First-principles data

| Crystal | Space group | System | Method | Remark | Result | experiment |
|---|---|---|---|---|---|---|
| Zr3TiFe8 | R3m | - | DFT (r2SCAN) | - | magnetic moment on the titanium atom -1.27 μB | - |
| MgGa2O4 (001) (spinel type)/W (110) interface | - | - | r2SCAN+rVV10 with HSE06 band edges | - | Schottky barrier to the conduction band 1.09 eV | - |
| hexagonal bismuth tellurochloride | P63mc, #186 | - | HSE06@PBE | - | theoretical minimum direct band gap 1.735 eV | band gap = 0.7 eV (polar hexagonal layered, optical spectroscopy) |
| rhombohedral BaRhZn2 | R-3m, #166 | - | hybrid DFT (HSE06) | - | theoretical band gap 0.00 eV | - |
| ZnIn2Se4 (001) (I-4) on top of Ge (100) (Fd-3m), fit 3 | - | - | r2SCAN+rVV10 with HSE06 band edges | - | hole barrier from ZnIn2Se4 into Ge -1.32 eV; electron barrier from Ge into ZnIn2Se4 -0.177 eV | - |
| trigonal Ca2Cu4GeSi | P-3m1, #164 | - | DFT (r2SCAN) | - | unscreened Drude ħω_p 5.29 eV; lowest unscreened intraband plasma energy over electric-field directions 3.32 eV; first (lowest) plasmon energy 13.02 eV; Q_LSP (−ε′/ε″) at 633 nm 0.54; fraction of incident sunlight absorbed by an opaque specimen 42 %; luminous transmittance of a 10 nm thick film 42 % | - |
| triclinic AlAsSSe3 | P1, #1 | +1.6% strain applied along the [010] axis | QSGW | - | theoretical minimum direct band gap 3.073 eV | - |
| trigonal LiZnFeF6 | P321, #150 | - | r2SCAN+U | - | splitting between the top valence band and the next same-spin band 0.00 eV | - |
| Cu (100)/Bi2Se3 monolayer junction | - | - | r2SCAN+rVV10 | the sheet didn't stay whole | unrelaxed separation energy per unit area 1.78 J/m^2; interlayer distance 2.05 angstrom; WF of the contact 4.64 eV | - |
| orthorhombic TiNbRu | Cmcm, #63 | - | DFT (r2SCAN) | - | incompressibility 207 GPa | - |
| Rb7EuFe6O2(PO4)8 | P-1 | - | r2SCAN+U | - | energy above the convex hull 0.0 meV atom⁻¹; density 3.76 g/cc | - |
| tetragonal La2Rh4Ga3Sn | P-4m2, #115 | - | DFT (r2SCAN) | - | plasma frequency 3.69 eV; r.m.s. Fermi speed 4.43 ×10⁵ m/s; ρλ 17.5 ×10⁻¹⁶ Ω m²; lowest Drude plasma frequency 2.54 eV; ωp,max 4.15 eV; product of bulk resistivity and mean free path (ρ0λ) along the optimal axis 13.8 ×10⁻¹⁶ Ω m² | - |
| tetragonal Sn2ZnBi2 | I4/mmm, #139 | - | hybrid DFT (HSE06) | - | theoretical band gap 0.00 eV | - |
| monoclinic CsLiRu2O8 | C2/m, #12 | - | hybrid DFT (HSE06) | - | magnitude of the largest Ru magnetic moment within atomic spheres 0.38 μB; magnitude of the largest O magnetic moment within atomic spheres 0.11 μB | - |
| tetragonal Ba2Ag3AlSn4 | P-4m2, #115 | - | DFT (r2SCAN) | - | wavelength of the dip in reflectivity 620 nm; dip reflectance 46 % | - |
| Mg2InSbO6 | R3 | - | DFT (r2SCAN) | - | theoretical Eg (nonpolar reference) 2.97 eV | - |
| ZnGe2F6 | C2/c | - | r2SCAN+rVV10 | elastically unstable | density 3.54 g/cc | - |
| trigonal ScAl2AsTe3 | P3m1, #156 | - | r2SCAN+rVV10 | - | shear elastic modulus 21 GPa; Young's modulus (Y) 54 GPa | - |
| 2H-tungsten ditelluride | P63/mmc, #194 | vanadium substituting for W, optimal growth conditions for forming the defect | r2SCAN+rVV10 with HSE06 band edges | - | defect formation energy at the valence band maximum (q = +1) 0.90 eV; defect formation energy at the valence band maximum (q = 0) 0.78 eV; defect formation energy at the valence band maximum (q = -1) 1.11 eV | - |
| VRhGe | F-43m | - | mTASK | - | effective mass of electrons 0.43 mₑ | - |
| orthorhombic LuCoZn | Imma, #74 | in the ScCoZn lattice | PET-OMat-S (machine-learned potential) | - | lowest optical-branch frequency at the BZ center (negative for an imaginary mode) 61.36 cm^-1 | - |
| tetragonal Rb2NaLiTe2 | P-4m2, #115 | - | r2SCAN-L | doubtful | hole conductivity effective mass (directional harmonic mean) 1.023 mₑ | - |
| tetragonal Tl4CdV5O15Cl | P4, #75 | - | r2SCAN + spin-orbit coupling | - | valence-band spin splitting 3 meV; magnitude of the conduction-band spin splitting 0.00 meV | - |
| tetragonal CuAlSnSe4 | I-4, #82 | Sb(Sn) center | hybrid DFT (HSE06) | - | (+/0) thermodynamic transition level above the valence band edge 0.83 eV; (+/0) thermodynamic transition level below the conduction band edge 0.76 eV; (0/−) thermodynamic transition level above the valence band edge 1.03 eV; (0/−) thermodynamic transition level below the conduction band edge 0.55 eV | - |
| MgSeO4 | Pnma | interstitial O | r2SCAN with HSE06 band edges | - | ZPL energy for hole capture by the -2 charge state 3.42 eV; Franck–Condon relaxation energy on hole trapping by the -2 charge state 1.36 eV; mean energy of the phonons coupled to hole capture by a centre of charge -2 45 meV; S (Huang–Rhys, lower bound) for h⁺ capture at q = -2 29.9; classical barrier ΔEb for non-radiative hole capture in the -2 charge state 0.78 eV; luminescence peak if a centre of charge -2 captures a hole radiatively 2.06 eV | - |
| TiTa2Te4 | C2/m | (110) surface, 10.4 Å film | PET-OMat-S (machine-learned potential) | - | surface energy 0.65 J/m^2 | - |
| orthorhombic C4H8ClLiO2 | P212121, #19 | - | r2SCAN+rVV10 and r2SCAN | - | αe 3.54; electron polaron stabilization energy 123 meV; effective mass of the electron polaron 4.0 mₑ; average ħω_LO 33 meV | - |
| orthorhombic La2PtGa3 | Pmm2, #25 | - | DFT (r2SCAN) | - | mean La Bader volume 23.0 Å³; mean Pt Bader volume 28.2 Å³; mean Ga Bader volume 22.3 Å³ | - |
| rhombohedral PtSeS | R3m, #160 | - | hybrid DFT (HSE06) | - | electron Fermi-surface complexity factor calculated with the HSE06 hybrid functional 3.9; me* (HSE06, lightest direction) 0.43 mₑ; HSE06 electron effective mass along the heaviest direction 0.56 mₑ; HSE06 minimum direct CB1–CB2 splitting near the CBM 1.42 eV; assured Nv*K* for electrons (HSE06) 3.7; assured electron DOS mass mde calculated with the HSE06 hybrid functional 1.04 mₑ | - |
| tetragonal Rb2HgSiTe4 | I-42m, #121 | - | r2SCAN+rVV10 | - | energy above the convex hull 0.0 meV atom⁻¹; cohesive energy per atom 2.81 eV per atom; density 5.46 g/cc; E_form (SOC) -0.658 eV per atom | - |
| orthorhombic Pb3(B3O7)(NO3) | Pnma, #62 | - | B3LYP | - | volume 14.7 Å3/atom | volume = 13.46 Å³/atom (293 K, diffraction) |
| GeNb4Se8 | P63/mmc | - | DFT (r2SCAN) | - | ε″ (interband, 0.5 eV) 17; ε″ (interband, 0.75 eV) 5.1; ε″ (interband, 1 eV) 1.1; ε″ (interband, 1.25 eV) 1.3; ε″ (interband, 1.5 eV) 1.4; ε″ (interband, 2 eV) 6.9 | - |